1. NH4F (ammonium fluoride) in P6_3mc: r²SCAN+rVV10 volumetric mass density 1.02 g/cm³, decomposition energy (negative if stable) 5 meV per atom, cohesive energy of the solid 3.46 eV atom⁻¹ [experiment: density = 1.009 g/cm³ (hexagonal)]
2. Li2RhF6 (lithium hexafluororhodate(IV)) in P4_2/mnm: GGA-PBE volumetric mass density 3.75 g/cm³, decomposition energy (negative if stable) -61 meV per atom, cohesive energy of the solid 3.97 eV atom⁻¹, density of states at the Fermi level 0.74 per eV per atom
3. CsWO3(IO3) in Pna2_1: r²SCAN volumetric mass density 5.81 g/cm³, decomposition energy (negative if stable) 4 meV per atom, cohesive energy of the solid 4.59 eV atom⁻¹
4. ordered KBr0.5Cl2.5 in P2_1/m: r²SCAN+rVV10 volumetric mass density 2.57 g/cm³, decomposition energy (negative if stable) -4 meV per atom, cohesive energy of the solid 2.51 eV atom⁻¹
5. MoW2 in I4/mmm: GGA-PBEsol volumetric mass density 16.47 g/cm³, average nearest-neighbor distance 2.725 Å, a 3.147 Å, c 9.440 Å, average distance from the Mo site to its 8 nearest neighbors 2.725 Å
6. beta-silver vanadium trioxide in Cm: r²SCAN+rVV10 volumetric mass density 5.62 g/cm³, decomposition energy (negative if stable) -14 meV per atom, cohesive energy of the solid 5.21 eV atom⁻¹ [experiment: AgVO3 (orthorhombic): density = 5200 kg/m³]
7. Sr3GaN3 in P6_3/m: r²SCAN+rVV10 volumetric mass density 4.69 g/cm³, decomposition energy (negative if stable) -27 meV per atom, cohesive energy of the solid 4.18 eV atom⁻¹ [experiment: density = 4.616 g/cm³ (hexagonal, 235 K, calculated from X-ray cell)]
8. NiCoSe2 in P-3m1, no spin: r²SCAN volumetric mass density 7.71 g/cm³, cohesive energy of the solid 3.79 eV atom⁻¹, density of states at the Fermi level 0.77 per eV per atom
9. KTe in P63/mmc: GGA-PBE volumetric mass density 3.21 g/cm³, decomposition energy (negative if stable) -7 meV per atom, cohesive energy of the solid 2.49 eV atom⁻¹
10. KBr3 (potassium tribromide) in Pnma: r²SCAN+rVV10 volumetric mass density 3.67 g/cm³, decomposition energy (negative if stable) -43 meV per atom, cohesive energy of the solid 2.38 eV atom⁻¹
11. C14 LuTc2: r²SCAN volumetric mass density 11.65 g/cm³, cohesive energy of the solid 5.90 eV atom⁻¹, density of states at the Fermi level 1.08 per eV per atom
12. Ce2Co2Zn in Cmce: r²SCAN volumetric mass density 8.38 g/cm³, decomposition energy (negative if stable) 125 meV per atom, cohesive energy of the solid 3.91 eV atom⁻¹, density of states at the Fermi level 1.31 per eV per atom
13. BaLa2FeS5 in I4/mcm: r²SCAN volumetric mass density 4.83 g/cm³, decomposition energy (negative if stable) 0 meV per atom, cohesive energy of the solid 5.35 eV atom⁻¹
14. YbLu2O4 in Fd-3m: r²SCAN volumetric mass density 9.34 g/cm³, decomposition energy (negative if stable) 29 meV per atom, cohesive energy of the solid 6.79 eV atom⁻¹
15. orthorhombic lead dibromide: r²SCAN+rVV10 volumetric mass density 6.71 g/cm³, decomposition energy (negative if stable) -392 meV per atom, cohesive energy of the solid 3.06 eV atom⁻¹ [experiment: density = 6.66 g/cm³, cohesive energy = 166.3 kcal/mol]
16. Hg4O2BrF in P-1: r²SCAN+rVV10 volumetric mass density 9.71 g/cm³, decomposition energy (negative if stable) 30 meV per atom, cohesive energy of the solid 2.04 eV atom⁻¹
17. VFe2Ga in Fm-3m: GGA-PBEsol volumetric mass density 8.582 g/cm³, average nearest-neighbor distance 2.444 Å, a 5.645 Å, average distance from the Ga site to its 8 nearest neighbors 2.444 Å [experiment: a = 5.77 Å]
18. Li2NiSi in F-43m: r²SCAN volumetric mass density 3.67 g/cm³, decomposition energy (negative if stable) 43 meV per atom, cohesive energy of the solid 3.46 eV atom⁻¹, density of states at the Fermi level 0.40 per eV per atom
19. BeSiBN3 in Cc: r²SCAN volumetric mass density 3.33 g/cm³, decomposition energy (negative if stable) 119 meV per atom, cohesive energy of the solid 6.11 eV atom⁻¹
20. K2Cd(N3)4 in I-4: r²SCAN volumetric mass density 2.30 g/cm³, decomposition energy (negative if stable) 259 meV per atom, cohesive energy of the solid 3.87 eV atom⁻¹
21. LaThTe2Cl3 in Cmcm: r²SCAN+rVV10 volumetric mass density 6.30 g/cm³, cohesive energy of the solid 5.02 eV atom⁻¹
22. YTaO4 in I41/amd: GGA-PBEsol volumetric mass density 6.389 g/cm³, average nearest-neighbor distance 1.919 Å, a 7.234 Å, c 6.632 Å, average distance from the Ta site to its 4 nearest neighbors 1.850 Å [experiment: YTaO4 (phase not stated): density = 7.5 g/cm³ (Nb-activated phosphor)]
23. MnO(OH)2 (manganous acid) in Cm: r²SCAN+U volumetric mass density 3.52 g/cm³, decomposition energy (negative if stable) 29 meV per atom [experiment: MnO(OH)2 (amorphous): density = 2.58 g/cm³]
24. RbNaSiO3 in Pc: GGA-PBEsol volumetric mass density 3.38 g/cm³
25. HgAu2Se2 in Cmce: r²SCAN volumetric mass density 9.10 g/cm³, decomposition energy (negative if stable) -2 meV per atom, cohesive energy of the solid 2.63 eV atom⁻¹
26. Tl2AcAgTe3 in R3m: r²SCAN+rVV10 volumetric mass density 7.54 g/cm³, decomposition energy (negative if stable) 32 meV per atom, cohesive energy of the solid 3.59 eV atom⁻¹
27. Li2HPO4·2H2O in P1: r²SCAN+rVV10 volumetric mass density 2.14 g/cm³, decomposition energy (negative if stable) 20 meV per atom, cohesive energy of the solid 4.29 eV atom⁻¹
28. VMoOsB6 in P3m1, no spin: r²SCAN volumetric mass density 8.46 g/cm³, cohesive energy of the solid 6.64 eV atom⁻¹, density of states at the Fermi level 0.25 per eV per atom
29. LiPdH in P4/mmm: GGA-PBEsol volumetric mass density 6.50 g/cm³, density of states at the Fermi level 0.18 per eV per atom
30. KBaBiTe in P2_1/m: r²SCAN+rVV10 volumetric mass density 5.54 g/cm³, decomposition energy (negative if stable) 131 meV per atom, cohesive energy of the solid 3.21 eV atom⁻¹, density of states at the Fermi level 0.09 per eV per atom
31. LiY2CuSe4 in R3m: r²SCAN volumetric mass density 5.05 g/cm³, decomposition energy (negative if stable) 13 meV per atom, cohesive energy of the solid 4.67 eV atom⁻¹
32. YH in P-3m1: GGA-PBEsol volumetric mass density 4.42 g/cm³, density of states at the Fermi level 0.27 per eV per atom